Hf₂In (P6₃/mmc) by r2SCAN => reflectivity (450 nm) 46 %, reflectivity (550 nm) 50 %, reflectivity (633 nm) 46 %, reflectivity (650 nm) 47 %
Ru₂Ge₃ (Pbcn), germanium-site arsenic, Wyckoff position 8d at (0.07, 0.22, 0.96) by r²SCAN with HSE06 band edges => (0/+1) donor level above the valence band 0.86 eV, donor ionization energy (0/+1) 0.01 eV
Na₄VO₄ (P1̄) by r²SCAN+U => E_hull 0.0 meV atom⁻¹, ρ_calc 2.81 g cm⁻³
TiVSi4 (C2/m), (001) surface, 21.2 Å film by HSE06 => density of electronic states g(E) within roughly 0.2 eV on either side of the Fermi level 0.281 states/eV per atom
CrMoSe₄ (P6̄m2) by r²SCAN+rVV10 => slope of ln(magnetic moment) vs. ln(volume) 0.52, B 35.1 GPa
YPS₄ (I4₁/acd), sulfur-site arsenic, Wyckoff position 32g (0.09, 0.11, 0.0), chemical potential limit giving the lowest defect formation energy by r²SCAN with HSE06 band edges (remark: further charges may be stable) => E_form (EF at midgap) 1.79 eV
W₃NbC₄ (Cmm2) by PBEsol => formation energy from the elements -0.2 eV/atom
Hf₃Cu₄Sn₂ (P6̄2m) by r2SCAN => C11 203 GPa, C12 95.7 GPa, C13 99.2 GPa, C33 209 GPa, C44 85.4 GPa
C26H24N2O10S2Zn (P-1) by r²SCAN+rVV10 => energy separation ΔE to the next valence band 0.02 eV
Na2PuGeSe4 (P2/m) by r²SCAN+rVV10 shifted to the HSE06 gap => refractive index at 589 nm nearly normal to the bc plane 2.69, principal refractive index at 589 nm (axis inclined 8° to c) 2.86, b-axis refractive index at 589 nm 3.04
Ba2SmMoO6 (P-1) by r²SCAN+U shifted to the HSE06 gap => n(0) 2.20, optical dielectric constant 4.85, index of refraction n for 589 nm light 2.28, birefringence Δn at long wavelengths 0.055, birefringence at a wavelength of 589 nm 0.052, direct absorption onset at α = 1 μm⁻¹ 3.07 eV
Ta₂O₅ glass, interstitial copper atom by HSE06 (remark: this method missed its lab check; a learned potential made the glass; only 2 of 6 sites gave a value) => spread (1σ) across sites of the vertical defect level above Ev for charge -1 to 0 0.21 eV
Rh₈SbTe₂ (Immm) by r2SCAN => number of 4d electrons per rhodium atom in filled states 8.4, rhodium 4d band centre (filled states only, Fermi level at zero) -2.65 eV, number of 5s electrons per antimony atom in filled states 1.5, antimony 5s band centre (filled states only, Fermi level at zero) -11.03 eV, number of 5p electrons per antimony atom in filled states 3.1, antimony 5p band centre (filled states only, Fermi level at zero) -5.23 eV
HoRuGa3 (Pm-3m) by r2SCAN => lightness in the CIE L*a*b* color space 78, CIE 1976 a* coordinate -2, CIELAB b* 3, colour coordinate C* (CIELAB) 4
Hf₅GaSn₃ (P6₃/mcm) by r2SCAN => average QTAIM charge of Hf 1.14 e, average QTAIM charge of Ga -1.26 e, average QTAIM charge of Sn -1.48 e
Ti₃N₂S₂ (R3̄m) by r2SCAN => maximum local magnetic moment 0.66 μB, μ_0M_s 0.00 T, modulus of the electron spin polarization P(EF) 0.00 %, energy change from FM to the most stable non-FM ordering -23 meV per magnetic atom
Ba₂PtHfO₆ (Fm3̄m), p-type conduction by HSE06 + spin-orbit coupling => Seebeck coefficient (1e+18 cm⁻³ doping, 300 K) 697 μV K⁻¹, Seebeck coefficient (1e+19 cm⁻³ doping, 300 K) 498 μV K⁻¹, Seebeck coefficient (1e+20 cm⁻³ doping, 300 K) 303 μV K⁻¹, Seebeck coefficient (1e+21 cm⁻³ doping, 300 K) 128 μV K⁻¹
Im-3m Li(110) on F-43m ZnTe(110) by r²SCAN+rVV10 (remark: this method failed a lab check: work of separation) => work of separation 1.09 J m-2
monoclinic SrNb₂O₆ by r2SCAN => V/N 13 Å³ per atom; vs experiment: volume = 13.18 Å³/atom (diffraction)
Lu₅Co₃ (P4/ncc) by PBEsol => formation energy from the elements -0.2 eV/atom
CaYPtGa (Amm2) by r2SCAN => ρλ along the worst axis 23.9 ×10⁻¹⁶ Ω m²
TiVH₄ (P4/mmm) by r2SCAN => formation energy from the elements -0.4 eV/atom
LaTiTaGe₂ (I4̄m2) by r2SCAN => calculated band gap including spin-orbit coupling 0.00 eV
Sr₂Ag₂In (C2/c) by r2SCAN => C46 1.4 GPa
RuSi (Pnma) by HSEsol => calculated band gap 0.0 eV; vs experiment: RuSi (P213): band gap = 0.31 eV (activated resistivity)
Sc₄FeGa₁₂ (Im3̄m) by r2SCAN => ε2^inter(3 eV) 17, ε2^inter(5 eV) 11
C₉H₁₁Cl₂NO₂ (C2/m) by r²SCAN+rVV10 => C46 0.9 GPa
CBr4 (C2/c), at 8 GPa by HSE06+BSE => binding energy Eb of the lowest-energy direct exciton 0.779 eV, BSE refractive index at 589 nm 2.331; vs experiment: CBr4 (monoclinic, C2/c) at ambient pressure: refractive index = 1.726 (at 589 nm, greatest principal value)
Au₃Ag₂In (P6̄m2) by PET-OMat-S (machine-learned potential) => minimum optical phonon frequency ω_min at the Γ point (imaginary modes negative) 32.34 cm⁻¹
Mg₂Hg₅STe₆ (Cm) by HSE06 (remark: doubtful: two programs disagree under PBEsol) => V/N 33 Å³ per atom
Si2ON2 (Cmc21), C on Si's site by r²SCAN with HSE06 band edges => (0/+1) donor level above the valence band 0.54 eV, donor ionization energy (0/+1) 6.06 eV, (-2/0) transition level above the valence band 5.23 eV, (-2/0) transition level below the conduction band 1.38 eV
LaAgSbF (P4/nmm) by r2SCAN => DOS(EF) (with SOC) 0.003 per eV per atom